DFT results

## GeO2 (P21/c, monoclinic)
r²SCAN results
atomic volume: 15 A^3/atom
experiment: GeO2 (P42/mnm): volume 9.23 Å³/atom (diffraction)

## GaHfF7 (Cmmm, orthorhombic)
r2SCAN+rVV10 results
ρ: 5.87 g/cc
signed distance to the hull of all other phases (positive above): 148 meV per atom
cohesive energy (E_coh): 5.22 eV atom⁻¹